First-principles data

NiVSi (Pnma, #62) was studied in r²SCAN+DMFT at 600 K with a fixed double counting, where its proportion of states on the magnetic ions at the poorer edge of the DMFT band gap, defined as 0 if the gap is absent or set by a broad band equals 0.00 % and its electronic heat capacity coefficient by DMFT equals 7.29 mJ/(mol K²).
Sn₅AgMg₆ (Cmmm, #65) was studied in r²SCAN, where its hull distance equals 141 meV/atom, its cohesive energy per atom equals 2.51 eV/atom, its DOS at the Fermi level equals 0.33 per eV per atom, its bare electronic specific heat coefficient γ equals 9.4 mJ/(mol K²), its volumetric mass density equals 5.13 g/cm^3 and its formation energy per atom including spin-orbit coupling equals -0.060 eV/atom.
Within r²SCAN+U, YCu3Co4O12 (Im-3) is found to have a phonon contribution to the entropy (T = 50 K) of 6 J/(mol K), a phonon contribution to the entropy (T = 100 K) of 48 J/(mol K), a phonon contribution to the entropy (T = 200 K) of 170 J/(mol K), a phonon contribution to the entropy (T = 298 K) of 292 J/(mol K), a phonon contribution to the entropy (T = 600 K) of 578 J/(mol K) and a phonon contribution to the entropy (T = 1000 K) of 816 J/(mol K).
Within r²SCAN+rVV10, TaFeTe₃ (P2₁/m, #11) is found to have a phonon contribution to the entropy (T = 50 K) of 29.0 J/(mol K), a phonon contribution to the entropy (T = 100 K) of 79.0 J/(mol K), a phonon contribution to the entropy (T = 200 K) of 151.5 J/(mol K), a phonon contribution to the entropy (T = 298 K) of 198.0 J/(mol K), a phonon contribution to the entropy (T = 600 K) of 283.5 J/(mol K) and a phonon contribution to the entropy (T = 1000 K) of 346.5 J/(mol K).
Within r²SCAN, ThCr2Si2-type Ru₂BaAs₂ is found to have an electron-phonon coupling strength of 0.22, a share of the total EPC constant due to the three lowest-frequency phonon branches of 31 %, a SC transition temperature (Tc) of 0.00 K, a Tc (anisotropic) of 0.00 K, a Sommerfeld constant γ including the electron-phonon factor (1 + λ) of 4.8 mJ/(K² mol of formula units) and a Fermi-level density of states g(EF) summed over spin of 0.34 per eV per atom. As measured, it has a Sommerfeld coefficient of 4.9 mJ/(mol K²) (below 8 K, from the heat capacity, on a polycrystal).
CrF5 (Pbcm) was studied in r²SCAN+U+rVV10, where its phonon contribution to the entropy (T = 50 K) equals 18.0 J/(mol K), its phonon contribution to the entropy (T = 100 K) equals 46.8 J/(mol K), its phonon contribution to the entropy (T = 200 K) equals 99.6 J/(mol K), its phonon contribution to the entropy (T = 298 K) equals 141.6 J/(mol K), its phonon contribution to the entropy (T = 600 K) equals 231.0 J/(mol K) and its phonon contribution to the entropy (T = 1000 K) equals 303.6 J/(mol K).
Within PBEsol+DMFT, Cr3Si-type PtNb₃ is found to have a γ of 17.204 mJ/(mol K²).
Mn5B2P (I4/mcm) was studied in r²SCAN, where its hull distance equals 10 meV/atom, its cohesive energy per atom equals 4.42 eV/atom, its DOS at the Fermi level equals 0.56 per eV per atom, its bare electronic specific heat coefficient γ equals 10.64 mJ/(mol K²) and its volumetric mass density equals 6.84 g/cm^3.
ScTe3 (Cmcm) was studied in r²SCAN+rVV10, where its hull distance equals 89 meV/atom, its cohesive energy per atom equals 3.74 eV/atom, its DOS at the Fermi level equals 0.23 per eV per atom, its bare electronic specific heat coefficient γ equals 2.20 mJ/(mol K²), its volumetric mass density equals 6.34 g/cm^3 and its formation energy per atom including spin-orbit coupling equals -0.805 eV/atom.
Within r²SCAN, harmonic, AuKO (I4/mmm, #139) is found to have an upper edge divided by lower edge of the lowest-frequency gap in the r2SCAN phonon spectrum (set to 1 without a gap) of 1.18, a zero-point energy (ZPE) calculated with r2SCAN of 39.8 meV/atom and a phonon entropy at 298 K calculated with r2SCAN of 102.9 J/(mol K).
Within r²SCAN, Cu₃RhTi₈ (P4/mmm, #123) is found to have a hull distance of 11 meV/atom, a cohesive energy per atom of 4.79 eV/atom, a DOS at the Fermi level of 0.42 per eV per atom, a bare electronic specific heat coefficient γ of 12.0 mJ/(mol K²) and a volumetric mass density of 6.13 g/cm^3.
Within PBEsol+DMFT, Ti₂Te (P6₃/mmc, #194) (fixed Pt₂Te cell) is found to have a γ of 18.540 mJ/(mol K²).